Computed values

Calculations on orthorhombic Sc3Se [Cmcm] with r2SCAN yield an energy above hull of 25 meV/atom, a cohesive energy of 4.55 eV/atom, a states at Fermi level of 0.68 per eV per atom, an unenhanced Sommerfeld coefficient of 6.44 mJ/(mol K²) and a density of 4.17 g/cm³. With PBEsol+DMFT, we obtain for NiWB2 [Pm] an electronic heat capacity coefficient γ of 4.416 mJ/(mol K²). Calculations on tetragonal Ni5SnAs [P4/mmm] with r2SCAN yield an energy above hull of 0.0 meV/atom, a cohesive energy of 4.39 eV/atom, a states at Fermi level of 0.70 per eV per atom, an unenhanced Sommerfeld coefficient of 11.62 mJ/(mol K²), a density of 9.03 g/cm³ and a formation energy with spin-orbit coupling of -0.193 eV/atom. Calculations on monoclinic C12H8FeMoN2O4 [P21/m] with r2SCAN+rVV10 yield a vibrational entropy (50 K) of 36 J/(mol K), a vibrational entropy (100 K) of 98 J/(mol K), a vibrational entropy (200 K) of 216 J/(mol K), a vibrational entropy (298 K) of 316 J/(mol K), a vibrational entropy (600 K) of 585 J/(mol K) and a vibrational entropy (1000 K) of 854 J/(mol K). Calculations on rhombohedral Sr2CuO2Br [R-3m] with r2SCAN yield a lowest optical phonon at the zone centre (negative if imaginary) of 57.61 cm⁻¹, a mean linear thermal expansion coefficient at 300 K of 11.48 10⁻⁶/K, a mean Grüneisen parameter at 300 K of 1.098, a heat capacity at constant pressure at 300 K of 133.44 J/(mol K) and an entropy at 298.15 K of 192.24 J/(mol K). With r2SCAN+rVV10, we obtain for orthorhombic Cs2Mn3Se4 [Ibam] a vibrational entropy (50 K) of 66.6 J/(mol K), a vibrational entropy (100 K) of 160.2 J/(mol K), a vibrational entropy (200 K) of 291.6 J/(mol K), a vibrational entropy (298 K) of 375.3 J/(mol K), a vibrational entropy (600 K) of 529.2 J/(mol K) and a vibrational entropy (1000 K) of 643.5 J/(mol K). Calculations on orthorhombic Zr3Nb3N4O6 [Amm2] with PBEsol+DMFT (remark: doubtful: the average over energy may be far from the value at the Fermi level itself, and can even change the other way) yield an electronic heat capacity coefficient γ of 11.46 mJ/(mol K²). Calculations on cubic PtGaSn [F-43m] with r2SCAN yield an energy above hull of 0.0 meV/atom, a cohesive energy of 4.47 eV/atom, a states at Fermi level of 0.30 per eV per atom, an unenhanced Sommerfeld coefficient of 2.10 mJ/(mol K²), a density of 10.62 g/cm³ and a formation energy with spin-orbit coupling of -0.526 eV/atom. With r2SCAN, we obtain for orthorhombic Mn2Rh3Ir3 [Pmmm] an energy above hull of 20 meV/atom, a cohesive energy of 5.75 eV/atom, a states at Fermi level of 0.94 per eV per atom, an unenhanced Sommerfeld coefficient of 17.60 mJ/(mol K²), a density of 14.97 g/cm³ and a formation energy with spin-orbit coupling of -0.234 eV/atom. With PBEsol+DMFT, we obtain for FeSc2Si2 [Immm] an electronic heat capacity coefficient γ of 10.015 mJ/(mol K²). With r2SCAN, we obtain for Ca(BH4)2 [P42/m] a vibrational entropy (50 K) of 9 J/(mol K), a vibrational entropy (100 K) of 32 J/(mol K), a vibrational entropy (200 K) of 80 J/(mol K), a vibrational entropy (298 K) of 122 J/(mol K), a vibrational entropy (600 K) of 220 J/(mol K) and a vibrational entropy (1000 K) of 318 J/(mol K). Calculations on rhombohedral Cs4NaCe3Se8 [R-3m] with r2SCAN+rVV10 yield an energy above hull of 17 meV/atom, a cohesive energy of 4.21 eV/atom, a states at Fermi level of 0.93 per eV per atom, an unenhanced Sommerfeld coefficient of 34.9 mJ/(mol K²) and a density of 4.96 g/cm³. Calculations on Ti2CdC MAX phase with r2SCAN yield an energy above hull of 14 meV/atom, a cohesive energy of 5.14 eV/atom, a states at Fermi level of 0.46 per eV per atom, an unenhanced Sommerfeld coefficient of 4.36 mJ/(mol K²) and a density of 6.13 g/cm³. With r2SCAN, we obtain for monoclinic Ti7Bi4 [C2/m] an energy above hull of 54 meV/atom, a cohesive energy of 4.01 eV/atom, a states at Fermi level of 0.61 per eV per atom, an unenhanced Sommerfeld coefficient of 15.8 mJ/(mol K²), a density of 8.26 g/cm³ and a formation energy with spin-orbit coupling of -0.164 eV/atom. Calculations on Sr2CoFeO6 [I4/mmm] with r2SCAN+U yield an energy above hull of 32 meV/atom, a states at Fermi level of 0.12 per eV per atom, an unenhanced Sommerfeld coefficient of 2.7 mJ/(mol K²) and a density of 5.62 g/cm³. With r2SCAN, we obtain for the NiSn-based alloy with site fractions of 5/10 Cu on the Ni sublattice and 5/10 Sb on the Sn sublattice a volume change on forming from the elements of -11.65 %, a heat of formation of -0.1649 eV/atom and an energy above competing phases of -0.0107 eV/atom. With r2SCAN, we obtain for tetragonal YbNi4As2 [P42/mnm] an energy above hull of 1 meV/atom, a cohesive energy of 4.37 eV/atom, a states at Fermi level of 0.89 per eV per atom, an unenhanced Sommerfeld coefficient of 14.70 mJ/(mol K²), a density of 9.63 g/cm³ and a formation energy with spin-orbit coupling of -0.611 eV/atom. Experimentally, it has a Sommerfeld coefficient of 95.9 mJ/(mol K²) (below 6 K, from the heat capacity, on a single crystal). With r2SCAN, we obtain for rhombohedral La3Au2Al7 [R-3m] an energy above hull of 47 meV/atom, a cohesive energy of 4.29 eV/atom, a states at Fermi level of 0.44 per eV per atom, an unenhanced Sommerfeld coefficient of 12.4 mJ/(mol K²), a density of 6.58 g/cm³ and a formation energy with spin-orbit coupling of -0.651 eV/atom. Calculations on tetragonal ordered In0.4Al0.6Sb [I-4m2] with r2SCAN yield a lowest optical phonon at the zone centre (negative if imaginary) of 39.19 cm⁻¹, a mean linear thermal expansion coefficient at 300 K of 4.410 10⁻⁶/K, a mean Grüneisen parameter at 300 K of 0.547, a heat capacity at constant pressure at 300 K of 46.76 J/(mol K) and an entropy at 298.15 K of 74.92 J/(mol K). With r2SCAN+rVV10, we obtain for Ba3In2P4 [Pnnm] an isochoric heat capacity (50 K) of 81.9 J/(mol K), an isochoric heat capacity (100 K) of 149.4 J/(mol K), an isochoric heat capacity (200 K) of 198.0 J/(mol K), an isochoric heat capacity (298 K) of 211.5 J/(mol K), an isochoric heat capacity (600 K) of 221.4 J/(mol K) and an isochoric heat capacity (1000 K) of 223.2 J/(mol K). With r2SCAN, we obtain for Mg14ZrAl [P-6m2] an energy above hull of 89 meV/atom, a cohesive energy of 2.06 eV/atom, a states at Fermi level of 0.37 per eV per atom, an unenhanced Sommerfeld coefficient of 13.8 mJ/(mol K²) and a density of 2.16 g/cm³. Calculations on monoclinic CoPtGe [P21/m] with r2SCAN yield an energy above hull of 117 meV/atom, a cohesive energy of 4.96 eV/atom, a states at Fermi level of 0.46 per eV per atom, an unenhanced Sommerfeld coefficient of 3.27 mJ/(mol K²), a density of 13.09 g/cm³ and a formation energy with spin-orbit coupling of -0.178 eV/atom. Calculations on a nanosheet of orthorhombic VSe2 [Cmce] (2-layer) with PBEsol+DMFT yield an electronic heat capacity coefficient γ of 16.764 mJ/(mol K²). Calculations on tetragonal Y2MgAu4In [P4/mmm] with r2SCAN yield an energy above hull of 28 meV/atom, a cohesive energy of 4.05 eV/atom, a states at Fermi level of 0.44 per eV per atom, an unenhanced Sommerfeld coefficient of 8.40 mJ/(mol K²), a density of 11.04 g/cm³ and a formation energy with spin-orbit coupling of -0.807 eV/atom. With r2SCAN, we obtain for Y2RuRh3Si4 [P-4m2] an energy above hull of 2 meV/atom, a cohesive energy of 6.10 eV/atom, a states at Fermi level of 0.37 per eV per atom, an unenhanced Sommerfeld coefficient of 8.7 mJ/(mol K²) and a density of 7.11 g/cm³. Calculations on monoclinic ZnAsF5 [C2/c] with r2SCAN yield an isochoric heat capacity (50 K) of 38.5 J/(mol K), an isochoric heat capacity (100 K) of 81.2 J/(mol K), an isochoric heat capacity (200 K) of 128.8 J/(mol K), an isochoric heat capacity (298 K) of 149.1 J/(mol K), an isochoric heat capacity (600 K) of 167.3 J/(mol K) and an isochoric heat capacity (1000 K) of 171.5 J/(mol K). Calculations on orthorhombic Ba3InGaGe2 [Imm2] with r2SCAN yield an energy above hull of 23 meV/atom, a cohesive energy of 3.39 eV/atom, a states at Fermi level of 0.37 per eV per atom, an unenhanced Sommerfeld coefficient of 6.09 mJ/(mol K²) and a density of 5.34 g/cm³. Calculations on trigonal Ca3LaAl8 [P3m1] with r2SCAN yield an energy above hull of 20 meV/atom, a cohesive energy of 3.63 eV/atom, a states at Fermi level of 0.48 per eV per atom, an unenhanced Sommerfeld coefficient of 13.7 mJ/(mol K²) and a density of 3.05 g/cm³. With r2SCAN, we obtain for Sc8C3NSe3 [R-3m] an energy above hull of 34 meV/atom, a cohesive energy of 5.87 eV/atom, a states at Fermi level of 0.34 per eV per atom, an unenhanced Sommerfeld coefficient of 12.0 mJ/(mol K²) and a density of 4.30 g/cm³. With r2SCAN, we obtain for orthorhombic YCo6Zn6 [Immm] an energy above hull of 22 meV/atom, a cohesive energy of 3.33 eV/atom, a states at Fermi level of 0.30 per eV per atom, an unenhanced Sommerfeld coefficient of 9.2 mJ/(mol K²) and a density of 7.89 g/cm³. With PBEsol+DMFT, we obtain for tetragonal Fe4IrAl5 [P4/mmm] ((001)-plane biaxial strain: -0.8%) an electronic heat capacity coefficient γ of 44.47 mJ/(mol K²). With r2SCAN, we obtain for tetragonal CrRh3Ir12 [P4/mmm] an energy above hull of 16 meV/atom, a cohesive energy of 6.65 eV/atom, a states at Fermi level of 0.87 per eV per atom, an unenhanced Sommerfeld coefficient of 33.0 mJ/(mol K²), a density of 19.77 g/cm³ and a formation energy with spin-orbit coupling of -0.075 eV/atom.